{"formula": "brannerite-type manganese metavanadate", "sg": "C2/m", "xc": "r2SCAN + spin-orbit coupling", "V orbital magnetic moment (spin quantization axis along b) [μB]": -0.002}
{"formula": "Bi3SbSeTe5", "sg": "Pm", "case": "+1% biaxial strain in the (001) plane", "xc": "HSE06+D3", "calculated smallest direct gap [eV]": 0.509, "strain energy per atom [meV atom⁻¹]": 1.819, "mean in-plane stress σ∥ (positive = tensile) [GPa]": 0.681}
{"formula": "AlPt6Mg5 (001) surface", "sg": "Immm", "case": "t_film = 18.7 Å", "xc": "OFR2", "DOS within ~0.2 eV of EF [states/eV per atom]": 0.332}
{"formula": "Ga3B2P5", "sg": "R3m", "xc": "hybrid DFT (HSE06)", "calculated smallest direct gap [eV]": 1.508}
{"formula": "Nb3Te4", "sg": "P6_3/m", "case": "T = 600 K", "xc": "r2SCAN+rVV10", "median speed of the phonons responsible for heat conduction along the hardest heat-flow direction [km/s]": 1.6, "median lifetime of heat-carrying phonons along the direction of lowest thermal conductivity [ps]": 11}
{"formula": "amorphous Ge8S50Te42", "xc": "r2SCAN+rVV10", "remark": "a learned potential made the glass", "mass density ρm [g/cm3]": 4.10}
{"formula": "MnRu2Ge", "sg": "P4/mmm", "measured": "MnRu2Ge (Fm-3m): ordered moment 3.8 μB (for Mn, neutron diffraction)", "xc": "DFT (r2SCAN)", "ruthenium site moment [μB]": -0.12, "manganese site moment [μB]": 3.37}
{"formula": "Al2Pd4ZrHf", "sg": "P-6m2", "xc": "DFT (r2SCAN)", "DOS at the Fermi level [per eV per atom]": 0.63}
{"formula": "MgP2", "sg": "Cmce", "xc": "r2SCAN + spin-orbit coupling", "remark": "The undoped crystal's own electrons and holes change the coefficient by 10 μV/K or more up to 10¹⁸ per cm³ at 900 K, and the second set's often at heavier doping and lower temperature too. Those values hang on the gap, and on giving electrons and holes the same relaxation time. r2SCAN usually makes a gap too narrow. HSE06 gives these bands a gap of 1.30 eV", "undoped conductivity σ divided by scattering time τ at 600 K [×10¹⁸ per Ω m s]": 0.00024, "undoped conductivity σ divided by scattering time τ at 900 K [×10¹⁸ per Ω m s]": 0.011}
{"formula": "2H-molybdenum disulfide", "sg": "P6_3/mmc", "case": "nearest-neighbor C_S–H_i pair", "xc": "hybrid DFT (HSE06)", "remark": "shallow levels aren't counted", "charge state stable across the entire band gap [e]": -1}
{"formula": "silicon monotelluride", "sg": "Cmc2_1", "case": "temperature: 300", "xc": "Boltzmann equation in the hybrid HSE06+D3", "orientationally averaged κph at room temperature from the BTE with HSE06 force constants [W m-1 K-1]": 9.07, "lattice thermal conductivity along the least conductive direction at room temperature (BTE, HSE06) [W m-1 K-1]": 2.05, "ratio of largest to smallest principal lattice thermal conductivity at room temperature from the phonon Boltzmann equation at the HSE06 level": 6.66, "average phonon linewidth as a percentage of frequency at room temperature from a BTE calculation at the HSE06 level [%]": 0.76, "relative weight of the Wigner coherence term in κ_lat at room temperature (BTE with the HSE06 hybrid functional) [%]": 0.34}
{"formula": "IrTi3Zr2", "sg": "R-3m", "xc": "DFT (r2SCAN)", "bulk modulus K [GPa]": 142}
{"formula": "InSc6P2S3", "sg": "C2/m", "xc": "DFT (r2SCAN)", "imaginary part of the dielectric constant due to interband transitions at 0.5 eV": 33, "imaginary part of the dielectric constant due to interband transitions at 0.75 eV": 24, "imaginary part of the dielectric constant due to interband transitions at 1 eV": 19, "imaginary part of the dielectric constant due to interband transitions at 1.25 eV": 15, "imaginary part of the dielectric constant due to interband transitions at 1.5 eV": 15, "imaginary part of the dielectric constant due to interband transitions at 2 eV": 11}
{"formula": "In3Sc2Sr", "sg": "P4/mmm", "xc": "DFT (r2SCAN)", "imaginary part of the dielectric constant due to interband transitions at 0.5 eV": 20, "imaginary part of the dielectric constant due to interband transitions at 0.75 eV": 57, "imaginary part of the dielectric constant due to interband transitions at 1 eV": 38, "imaginary part of the dielectric constant due to interband transitions at 1.25 eV": 32, "imaginary part of the dielectric constant due to interband transitions at 1.5 eV": 21, "imaginary part of the dielectric constant due to interband transitions at 2 eV": 20}
{"formula": "Ba2SrBr5Cl", "sg": "Cm", "xc": "B1WC", "calculated energy gap [eV]": 5.6}
{"formula": "NiRhAg4", "sg": "I422", "xc": "DFT-PBEsol", "elastic constant C44 [GPa]": 35.81, "max. atomic spin moment ms [μB]": 0.577, "isotropically averaged Drude plasma energy [eV]": 5.042, "ab-plane unscreened plasma frequency [eV]": 4.431, "Drude plasma energy ħω_p along the c axis [eV]": 6.082, "orientationally averaged ρλ figure of merit [10⁻¹⁶ Ω m²]": 10.86}
{"formula": "rock-salt rubidium hydride", "xc": "r2SCAN+rVV10 and r2SCAN", "mean longitudinal optical phonon energy [meV]": 95}
{"formula": "SnZr4SiC2", "sg": "P-6m2", "xc": "DFT (r2SCAN)", "ωp [eV]": 3.95, "√⟨v_F²⟩ [×10⁵ m/s]": 5.61, "electrical resistivity times electron MFP [×10⁻¹⁶ Ω m²]": 19.1, "lowest Drude plasma frequency [eV]": 2.16, "plasma frequency along the direction where it is highest [eV]": 4.59, "resistivity × MFP along the best axis [×10⁻¹⁶ Ω m²]": 14.7}
{"formula": "Ga5Pd2La4", "sg": "P2/m", "xc": "DFT (r2SCAN)", "electric field gradient Vzz at Pd [×10²¹ V/m²]": 15.4, "ηQ(Pd)": 0.42, "size of the Pd NMR quadrupolar coupling CQ [MHz]": 245, "maximum palladium nuclear quadrupole resonance (NQR) frequency [MHz]": 71.2}
{"formula": "Ni5CoTe12", "sg": "C2/m", "xc": "r2SCAN+rVV10", "DOS(EF) (with SOC) [per eV per atom]": 0.46}
{"formula": "ZnAgIn2", "sg": "Pm", "xc": "PET-OMAD-S (machine-learned potential)", "remark": "without LO-TO splitting", "highest Γ-point phonon frequency [cm^-1]": 171}
{"formula": "GdCsSiS4", "sg": "P2_12_12_1", "xc": "hybrid DFT (HSE06)", "clamped-ion dielectric permittivity ε(∞)": 4.23, "refractive index (RI)": 2.06, "birefringence δ": 0.196, "sub-bandgap reflectance": 0.119, "high-frequency polarizability α∞ [Å³ per formula unit]": 23.1}
{"formula": "pyrochlore lanthanum cerate", "xc": "DFT (r2SCAN)", "energy above the hull (EAH) [meV atom⁻¹]": 15, "atomisation energy per atom [eV atom⁻¹]": 6.93, "crystallographic density Dx [g/cm3]": 6.36}
{"formula": "C5H8Cl8V2O5", "sg": "P2_1/c", "case": "same cell size and shape as C5H8Cl8Nb2O5", "xc": "rVV10", "calculated energy gap [eV]": 1.0}
{"formula": "C12H17ClN2OS", "sg": "P-1", "xc": "r2SCAN+rVV10", "stiffness coefficient c24 [GPa]": -0.8, "stiffness coefficient c25 [GPa]": 0.6, "stiffness coefficient c26 [GPa]": 3.7, "stiffness coefficient c34 [GPa]": -4.6, "stiffness coefficient c35 [GPa]": 0.1, "stiffness coefficient c36 [GPa]": 1.6}
{"formula": "Ni2AuIn", "sg": "Fm-3m", "xc": "DFT (r2SCAN)", "DOS(EF) (with SOC) [per eV per atom]": 0.56}
{"formula": "PtPd2Sr2", "sg": "Immm", "xc": "DFT (r2SCAN)", "wavelength of the reflectance dip [nm]": 580, "dip reflectance [%]": 42}
{"formula": "Ba2TiNbO6", "sg": "Fm-3m", "xc": "r2SCAN+U", "dNN(Ti–O) [Å]": 2.02, "dNN(Nb–O) [Å]": 2.03, "dNN(Ba–O) [Å]": 2.86}
{"formula": "iodosyl sulfate", "sg": "C2/c", "xc": "r2SCAN+rVV10", "Pugh ratio (K/G)": 2.11, "longitudinal sound velocity [km/s]": 3.76, "vt [km/s]": 2.03, "mean acoustic wave velocity [km/s]": 2.26, "TD [K]": 268, "minimum lattice thermal conductivity [W m-1 K-1]": 0.69}
{"formula": "SnAlAgTe4", "sg": "I-4", "xc": "r2SCAN + spin-orbit coupling", "remark": "The undoped crystal's own electrons and holes change the coefficient by 10 μV/K or more up to 10¹⁹ per cm³ at 900 K, and the second set's often at heavier doping and lower temperature too. Those values hang on the gap, and on giving electrons and holes the same relaxation time. r2SCAN usually makes a gap too narrow. HSE06 gives these bands a gap of 0.96 eV", "intrinsic Seebeck coefficient at room temperature [μV/K]": 101, "intrinsic Seebeck coefficient at 600 K [μV/K]": -45, "intrinsic Seebeck coefficient at 900 K [μV/K]": -54}
{"formula": "LaLiSi", "sg": "P-62m", "xc": "DFT (r2SCAN)", "E_form [eV atom⁻¹]": -0.6}
{"formula": "MnNa2Br6", "sg": "P2_1/c", "xc": "r2SCAN+U+rVV10", "energy above the hull (EAH) [meV atom⁻¹]": 71, "crystallographic density Dx [g/cm3]": 4.07}